Calculated properties

[B3LYP] B1 sodium bromide: static dielectric constant κ = 8; vs measured: static permittivity = 6.5 (single crystal, 293 K, at 1 kHz)
[HSE06] ordered Mg₀.₆Hg₀.₄Se (space group R3m, rhombohedral): calculated lowest direct bandgap = 1.033 eV
[r²SCAN+rVV10 with HSE06 band edges] Sb(0001) on MgTiO3(10−14) (ilmenite structure): φBn = 1.37 eV
[a dielectric-dependent hybrid + spin-orbit coupling] CaHf0.75Ti0.25O3/KNbO3 on CaHf0.75Ti0.25O3(001): band offset VBM(first layer) − VBM(second layer) = -0.310 eV, calculated band gap Eg of the first layer = 5.063 eV, calculated band gap Eg of the second layer = 2.941 eV
[r²SCAN+rVV10] Ca₈As₅S (space group I4̄, tetragonal): colour parameter L* = 59, CIE 1976 a* coordinate = -3, color parameter b* = -12, metric chroma C*ab = 13
[r2SCAN] NiCo₃Pt (space group R3m, rhombohedral), under uniaxial strain of -1.5% in the [010] direction: density of states N(E) averaged over approximately EF ± 0.2 eV = 0.943 states/eV per atom, DOS spin polarization near EF = -71.11 %, max. atomic spin moment ms = 1.953 Bohr magnetons
[HSE06] monoclinic silver(I) carbonate, Mo on the Ag site (MoAg), 1 of 12 replaced: calculated largest energy gap near the Fermi level = 0.569 eV, calculated energy gap between occupied and unoccupied states = 0.569 eV, total spin magnetic moment of the cell = 4.999 Bohr magnetons, max. atomic spin moment ms = 3.212 Bohr magnetons; vs measured: undoped Ag2CO3 (monoclinic, P21/m): band gap = 2.5 eV
[r²SCAN+rVV10] Ba2HfSe4 (space group P21/m): C11 = 50.0 GPa, C12 = 14.5 GPa, C13 = 28.4 GPa, C22 = 47.3 GPa, C23 = 15.8 GPa, C33 = 65.0 GPa
[r2SCAN] La₂NP (space group P4/nmm, tetragonal), at 2 gigapascals: unit cell dimension a = 4.592 Å, unit-cell edge length c = 8.957 Å, ρ = 5.677 g cm⁻³, nearest-neighbor distance averaged over all atoms = 2.516 Å
[r2SCAN] Zn₂CuTa (space group P4mm, tetragonal): reflectance at 450 nm = 49 %, reflectance at 550 nm = 47 %, reflectance at 633 nm = 44 %, reflectance at 650 nm = 44 %
[r²SCAN with HSE06 band edges] ordered Mg₀.₇₅Zn₀.₂₅O (space group Pmmm, orthorhombic), O monovacancy (VO), 2s site at (0.5, 0, 0.24), at the chemical potential limit giving the lowest defect formation energy (remark: further charges may be stable): formation energy (EF = Eg/2) = 2.38 eV
[r2SCAN] a-O-Al-Hf (25 at.% Al and 12.5 at.% Hf, balance O), Co on the Hf site (CoHf), averaged over sites, Fermi level at the valence band maximum, referenced to fcc Co and hcp Hf (remark: the same calculation in HSE06 failed its lab check; a learned potential made the glass): ΔHf of the defect, charge state +1 = 9.16 eV, ΔHf of the defect, charge state 0 = 9.53 eV, ΔHf of the defect, charge state -1 = 10.22 eV, ΔHf of the defect, charge state -2 = 12.23 eV, ΔHf of the defect, charge state -3 = 16.65 eV
[r²SCAN+rVV10] cubic La₂Hf₂O₇ (110) covered by cubic Pd (110) (remark: this method failed a lab check: work of separation): W_sep = 1.14 J m-2
[r2SCAN] InPdMgY (space group F4̄3m, cubic): C11 = 92.6 GPa, C12 = 67.4 GPa, C44 = 23.1 GPa
[TM] WS₃ (tungsten trisulphide) (space group Pbcn, orthorhombic): electron band mass = 0.40 m₀
[r2SCAN] Bi₂BaO₆ (space group P3̄1m, trigonal): electron Fröhlich parameter αe = 2.11, binding energy of the electron polaron = 96 meV, polaron mass for electrons = 0.71 m₀, average longitudinal optical (LO) phonon energy = 45 meV
[r2SCAN] EuMg2H6 (space group P4/mmm): real part of the dielectric constant at a wavelength of 633 nm = 4.4, optical dielectric constant (imaginary part, 633 nm) = 1.2
[r2SCAN] VMn2 (space group P-3m1): shear elastic modulus = 55 GPa, elastic modulus = 139 GPa
[r²SCAN + spin-orbit coupling] SrBi₂Ta₂O₉ (SBT) (space group Cmc2₁, orthorhombic), holes: Seebeck coefficient (1e+18 cm⁻³ doping, 300 K) = 761 μV/K, Seebeck coefficient (1e+19 cm⁻³ doping, 300 K) = 563 μV/K, Seebeck coefficient (1e+20 cm⁻³ doping, 300 K) = 367 μV/K, Seebeck coefficient (1e+21 cm⁻³ doping, 300 K) = 179 μV/K
[r2SCAN] Nb₄Sc₄F₂₇ (space group P1̄, triclinic): E_compound − E_competing phases = 30 meV/atom
[r²SCAN+rVV10] CdTe (cadmium telluride) (space group P6₄22, hexagonal): volume per atom = 31 Å³/atom; vs measured: CdTe (F-43m): volume = 34.01 Å³/atom (diffraction)
[PBEsol] PbIr (space group Cmcm, orthorhombic): density of states N(E) averaged over approximately EF ± 0.4 eV = 0.621 states/eV per atom, Voigt–Reuss–Hill shear modulus = 49.61 GPa, E_Hill = 133.7 GPa, ν (Hill average) = 0.348, polycrystalline longitudinal sound velocity = 3.643 km/s, polycrystalline transverse sound velocity = 1.760 km/s
[HSE06] Cd₂Ag₃Cl₈ (space group C2/m, monoclinic): largest absolute integrated magnetization in any Ag atomic sphere = 0.21 Bohr magnetons, largest absolute integrated magnetization in any Cl atomic sphere = 0.14 Bohr magnetons
[HSE06+D3] In3Ga3S2Te4 (space group Cm), sheet, 3 layers: energy of cleavage = 0.2 J m-2
[r2SCAN] ScTi2N3 (space group Immm): incompressibility = 266 GPa
[r²SCAN+rVV10] DyCsTe₄ (space group P4/nbm, tetragonal): effective hole mass parallel to the ab plane = 0.26 m₀
[r²SCAN+rVV10] Ru₂Cs₃Cl₉ (space group P6₃/mmc, hexagonal): conduction-band effective mass parallel to the ab plane = 32 m₀
[HSE06] bixbyite indium sesquioxide, Zn-F pair (Zn_In–Fᵢ) (remark: Zn_In–F_i(+1) can rearrange into a lower defect; Zn_In–F_i can rearrange into a lower defect; shallow levels aren't counted): upper limit of the stable charge-state range = 1 e
[r²SCAN+rVV10] GeS₂F₁₂ (space group Pnnm, orthorhombic): energy above the convex hull = 0.0 meV/atom, cohesive energy = 3.49 eV per atom, ρ = 2.91 g cm⁻³
[HSE06] Sr₃P₂F (space group C2/c, monoclinic), F 1s core level: binding energy below the valence band edge = 683.68 eV
[PET-OMat-S (machine-learned potential)] ordered Ga₀.₁₂₅Al₀.₈₇₅N (space group Cmmm, orthorhombic), ε_biax = -1% in the (001) plane: volume per atom = 8 Å³/atom
[r2SCAN] GaAu₃Mg₂ (space group P3̄m1, trigonal): imaginary part of the interband dielectric function at 3 eV = 5.5, imaginary part of the interband dielectric function at 5 eV = 3.3